Mn3V(PO4)6 (R3) by r2SCAN+U => saturation magnetic polarisation Js 0.057 T, spin polarisation P(EF) 91 %
PtAg2Cu (Cmmm) by DFT-HSE06 => B0 133 GPa
SrLa5F17 (Cm) by DFT-r2SCAN (remark: has imaginary modes) => phonon ω_min (imaginary modes negative) -27 1/cm, highest lattice vibrational frequency 458 1/cm, highest zone-center longitudinal optical phonon frequency 458 1/cm
Ti2MnAu (P4/mmm) by r2SCAN + spin-orbit coupling => μ_orb of Ti (spins ∥ c) 0.001 μB
Mg2MnTaO6 (P21/m) by r2SCAN+U => antiferromagnetic ordering temperature 39 K, mean-field transition temperature TMF 81 K, Weiss constant θ 56 K, spin-wave bandwidth 19 meV, maximum spin-wave velocity 2.2 km s⁻¹, magnon velocity (minimum) 0.54 km s⁻¹
AgAlSnS4 (I-4) by DFT-r2SCAN => B0 36 GPa
PtGeTe (Pca21) by r2SCAN+rVV10 => volume 20.6 Å^3/atom
Zn3GaB6PO12 (R3m) by DFT-r2SCAN => largest component of the Pockels tensor 0.96 pm/V, largest EO figure of merit n³r 6.37 pm/V, maximum electro-optic figure of merit n³r/ε (ε along the field) 0.86 pm/V
c-boron nitride by DFT-HSE06 => calculated minimum direct band gap 10.59 eV, calculated band gap including spin-orbit coupling 5.79 eV [lab value: band gap 6.1 eV (zinc blende, indirect); BN (hexagonal (layered), P63/mmc): smallest direct gap 6.42 eV (film, 300 K, photocurrent excitation spectroscopy)]
cesium aluminum chloride (Pnma) by r2SCAN+rVV10 => B/G 2.70, longitudinal sound velocity 2.74 km s⁻¹, transverse sound velocity 1.36 km s⁻¹, average sound speed v_avg 1.53 km s⁻¹, Debye temperature 145 K, κL,min 0.31 W m⁻¹ K⁻¹
MgV3O9 (C2/c) by r2SCAN + spin-orbit coupling => magnetic anisotropy energy density 0.0017 MJ/m³, magnetocrystalline anisotropy (MCA) 0.0011 meV per magnetic atom, total spin magnetisation (μ₀M_spin) 0.06 T
Na2Tm2B2TeO10 (P21/c), at T = 600 K by DFT-r2SCAN => ω at 50% κph accumulation 61 1/cm, ω at 90% κph accumulation 275 1/cm
Pd7Pt4Cu (P-3m1) by DFT-r2SCAN => average Bader volume of Pd 14.5 Å3, average Bader volume of Pt 16.0 Å3, average Bader volume of Cu 11.6 Å3
Ag2CdSiO4 (I-4) by DFT-r2SCAN => stiffness coefficient c11 162 GPa, stiffness coefficient c12 107 GPa, stiffness coefficient c13 73.9 GPa, stiffness coefficient c33 116 GPa, stiffness coefficient c44 15.4 GPa, stiffness coefficient c66 7.1 GPa
CrPt (P4/mmm) by mBEEF => density of electronic states g(E) within roughly 0.4 eV on either side of the Fermi level 0.988 states/eV per atom, highest spin magnetic moment among all atomic sites 2.843 μB [lab value: CrPt (CuAuI type, P4/mmm): ordered moment 2.24 μB (for Cr, 300 K, atomically ordered)]
LiHg2InS4 (I-4) by DFT-r2SCAN => E_form -0.67 eV atom⁻¹
CrTiN (P4/nmm) by DFT-r2SCAN => elastic shear modulus 158 GPa, Young modulus 371 GPa, Poisson's ratio ν 0.17, ρ 5.87 g/cm^3, inverse volume compressibility 187 GPa, universal anisotropy index A^U 0.11
GeAs2O4 (P21/c), interstitial H (H_{i}), in the growth environment that most promotes this defect by r2SCAN with HSE06 band edges (remark: further charges may be stable) => formation energy in the +1 charge state with the Fermi level at the valence band maximum -0.27 eV, formation energy in the 0 charge state with the Fermi level at the valence band maximum 2.33 eV, formation energy in the -1 charge state with the Fermi level at the valence band maximum 3.42 eV
Nd2(C3H2O6)3·6H2O (R32) by r2SCAN and r2SCAN+rVV10 => electronic part of the relative permittivity (εel) 2.37, lattice contribution to the static dielectric constant 2.31, n 1.54, linear birefringence 0.032, R (below Eg) 0.045, electronic polarisability 41.8 Å³ per formula unit
Y3Mg3PdAg2 (P-62m) by DFT-r2SCAN => average Bader volume of Y 18.3 Å3, average Bader volume of Mg 9.0 Å3, average Bader volume of Pd 44.7 Å3, average Bader volume of Ag 40.0 Å3
SrAlBi2 (P4/mmm) by DFT-HSE06 => E_form -0.30 eV atom⁻¹
Cr3Mn2Cu2Al3Si8 (P4/mmm) by DFT-r2SCAN => elastic shear modulus 144 GPa, Young modulus 345 GPa
Cr2HfS4 (C2/m) by DFT-r2SCAN => logarithmic volume derivative of the magnetic moment 0.90, inverse volume compressibility 72.6 GPa
VZnSn4 (P4/mcc) by DFT-r2SCAN => Zn quadrupolar coupling constant CQ (absolute value) 1.23 MHz, highest ν_NQR(Zn) 0.368 MHz, Vzz(Sn) -17.7 ×10²¹ V/m², Sn quadrupolar asymmetry parameter ηQ 0.61
KCuCdS2 (P2/c) by r2SCAN+rVV10 => S quadrupolar coupling constant CQ (absolute value) 3.63 MHz, highest ν_NQR(S) 1.85 MHz
xenotime-type lutetium orthoarsenate by DFT-r2SCAN => ρ 6.91 g/cm^3, signed distance to the hull of all other phases (positive above) -207 meV atom⁻¹, cohesive energy 5.67 eV atom⁻¹
LiCuPaS3 (P21/m) by DFT-HSE06 => max abs(m) in Pa atomic spheres 0.86 μB
Mg4Rh3 (I4/mmm) by DFT-r2SCAN => ε1 at 633 nm -5.7, imaginary part of the dielectric function at 633 nm 13
PtP2S6 (C2), interstitial H (H_{i}) by r2SCAN+rVV10 with HSE06 band edges => number of unpaired electrons in the +1 charge state 0.00, number of unpaired electrons in the 0 charge state 1, number of unpaired electrons in the -1 charge state 0.00
MgSc2N(11-20) slab (P63/mmc), thickness t = 8.0 Å by GAM => E_vac − EF 3.23 eV
CuSn2 (Fm-3m) by r2SCAN+rVV10 (remark: doubtful) => density of electronic states g(E) within roughly 0.2 eV on either side of the Fermi level 0.447 states/eV per atom, mean magnitude of the group velocity on the Fermi surface 10.87 10⁵ m/s
BaAu6Al (P4/mmm) by DFT-r2SCAN => Ba 5d PDOS at EF (states/eV/Ba atom) 0.62, Au 5d PDOS at EF (states/eV/Au atom) 0.088, Al 3p PDOS at EF (states/eV/Al atom) 0.48